Calculated properties

## paracelsian-type SrGa₂Si₂O₈, P_Si defect, Wyckoff 4e, x = 0.45, y = 0.7, z = 0.06
r2SCAN with HSE06 band edges results
remark: further charges may be stable
(+/0) defect level above the top of the valence band: 5.06 eV
(+/0) defect level below the bottom of the conduction band: 0.91 eV

## amorphous Hf₃₀.₇Al₃.₈O₆₂.₂N₃.₃
DFT (r2SCAN) results
remark: a learned potential made the glass
low-frequency dielectric constant: 18.482

## In₄N₃P (Cm)
AM05 results
remark: doubtful: it includes the strain energy of another functional's geometry
enthalpy of formation: 0.02 eV atom⁻¹

## Sc₂Te (I4/mmm), (001) plane strained biaxially by -3%
DFT-PBEsol results
computed E_g: 0.00 eV

## Cu₂Al (Fm3̄m)
DFT-PBEsol results
minimum optical phonon frequency ω_min at the Γ point (imaginary modes negative): 144.2 cm^-1

## BaNb2O6 (C2221)
DFT (r2SCAN) results
vibrational Helmholtz energy A_vib at 50 K: 64 meV atom⁻¹
vibrational Helmholtz energy A_vib at 100 K: 62 meV atom⁻¹
vibrational Helmholtz energy A_vib at 200 K: 51 meV atom⁻¹
vibrational Helmholtz energy A_vib at 298 K: 32 meV atom⁻¹
vibrational Helmholtz energy A_vib at 600 K: -60 meV atom⁻¹
vibrational Helmholtz energy A_vib at 1000 K: -239 meV atom⁻¹

## Y2GeO5 (Pnma)
DFT (r2SCAN) results
Pugh's ratio B/G: 1.95
speed of longitudinal sound waves: 6.99 km/s
shear wave velocity: 3.86 km/s
average elastic wave velocity v_m: 4.30 km/s
Debye temperature: 544 K
minimum lattice thermal conductivity κ_min: 1.5 W/m-K

## elpasolite Cs₂KYbF₆
DFT (r2SCAN) results
conduction-band density-of-states effective mass: 23 m0
300 K effective density of conduction-band states N_C: 2.8e+21 per cm³
energy separation to the next conduction band of the same spin: 4.05 eV
separation between the spin-up and spin-down conduction band minima: 4.07 eV
m*_DOS,h: 41 m0
300 K effective density of valence-band states N_V: 6.6e+21 per cm³

## CuPH₂Se₄ (P1)
DFT (r2SCAN) results
valence-band separation E_v1 − E_v2: 0.02 eV

## cubic Si₃N₄
DFT-PBEsol results
minimum optical phonon frequency ω_min at the Γ point (imaginary modes negative): 309.4 cm^-1
mean κ_lat (T = 300 K): 119.2 W/m-K
mean phonon thermal conductivity κ_ph at 300 K, excluding phonon-isotope scattering: 122.9 W/m-K
observed: Si3N4 (phase not stated): thermal conductivity = 30 W/(m K) (dense ceramic)

## CO₂ (P4₂/mnm)
CHGNet 0.3.0+D3(BJ) (machine-learned potential) results
volume: 15.7 Å³/atom
observed: CO2 (Pa-3): volume = 14.82 Å³/atom (150 K, diffraction)

## ZnMg₅Se₄Te₂ (P3m1)
EV93 results
computed direct gap E_g,dir: 1.426 eV

## ErFe₂Si₂ (I4/mmm)
DFT (r2SCAN) results
ω_p: 4.01 eV
square root of the mean-square Fermi velocity: 5.82 ×10⁵ m/s
resistivity–mean free path product (ρλ): 20.6 ×10⁻¹⁶ Ω m²
plasma frequency along the direction where it is lowest: 3.46 eV
largest principal plasma frequency: 4.93 eV
resistivity–mean free path product along the best axis: 15.1 ×10⁻¹⁶ Ω m²

## K₃Sr₂PaS₆ (C2/m)
r2SCAN+rVV10 results
EFG tensor eigenvalue V_zz for Sr: 3.07 ×10²¹ V/m²
Sr quadrupolar asymmetry parameter η_Q: 0.03
magnitude of the Sr quadrupole coupling constant: 22.6 MHz
highest ν_NQR(Sr): 3.77 MHz
EFG tensor eigenvalue V_zz for Pa: 4.58 ×10²¹ V/m²
Pa quadrupolar asymmetry parameter η_Q: 0.32

## RbEuPO₄ (Pnma)
DFT (r2SCAN) results
magnitude of the Eu quadrupole coupling constant: 262 MHz
highest ν_NQR(Eu): 74.5 MHz
EFG tensor eigenvalue V_zz for P: -0.46 ×10²¹ V/m²
P quadrupolar asymmetry parameter η_Q: 0.32

## NaSn₂I₅(110) surface (Cmcm)
DFT (r2SCAN) results
surface energy σ: 0.06 J m⁻²

## pyroxene-type FeGeO₃
r2SCAN+U results
average Bader volume per Fe atom: 9.6 Å³
average Bader volume per Ge atom: 7.9 Å³
average Bader volume per O atom: 13.3 Å³

## GeSi3 (P-4m2), holes
HSE06 + SOC results
Seebeck coefficient (1e+18 cm⁻³ doping, 900 K): 581 uV/K
Seebeck coefficient (1e+19 cm⁻³ doping, 900 K): 441 uV/K
Seebeck coefficient (1e+20 cm⁻³ doping, 900 K): 251 uV/K
Seebeck coefficient (1e+21 cm⁻³ doping, 900 K): 93 uV/K

## Pt2GaBi (P21/m)
DFT (r2SCAN) results
optical absorption per unit volume of a small spherical particle in water between 400 and 700 nm: 16 μm²/μm³
optical absorption per unit volume of a small spherical particle in water between 700 and 1350 nm: 3.9 μm²/μm³

## YPdGe (Imm2)
DFT (r2SCAN) results
stiffness matrix element C44: 48.4 GPa
stiffness matrix element C55: 63.0 GPa
stiffness matrix element C66: 45.7 GPa

## Sr₅CaO₆ (C2/m)
hybrid DFT (HSE06) results
phonon thermal conductivity in the direction of highest conductivity at 300 K from HSE06 Boltzmann transport calculations: 6.55 W/m-K

## Li₆Sr₃Nb₂O₁₁ (Pmma)
DFT (r2SCAN) results
root-mean-square displacement of Li along one axis at 0 K: 0.084 Å
root-mean-square displacement of Sr along one axis at 0 K: 0.039 Å
root-mean-square displacement of Nb along one axis at 0 K: 0.033 Å
root-mean-square displacement of O along one axis at 0 K: 0.058 Å

## Rb₂MgCl₂Br₂ (I4/mmm)
LDA+U results
hole effective mass (harmonic mean over directions): 1.813 m0

## C15 ZrFe₂
DFT-PBE results
magnetization M: 1.02 μB per atom
observed: saturation moment per atom = 1.153 μB (single crystal, 4.2 K, saturation magnetization)